Computed values

crystal, space group, case, theory, Sommerfeld coefficient [mJ/(mol K²)], measured
HfTiVS6, P3m1, -, PBEsol+DMFT, 28.980, -
CoNiGe, Pmc21, -, PBEsol+DMFT, 8.670, -
RhCuTe4 (rhodium copper telluride), P2/m, at a pressure of 4 GPa, PBEsol+DMFT, 5.862, -
ε-FeSi-type nickel monosilicide (NiSi), -, -, PBEsol+DMFT, 1.434, NiSi (Pnma): Sommerfeld coefficient = 1.73 mJ/(mol K²)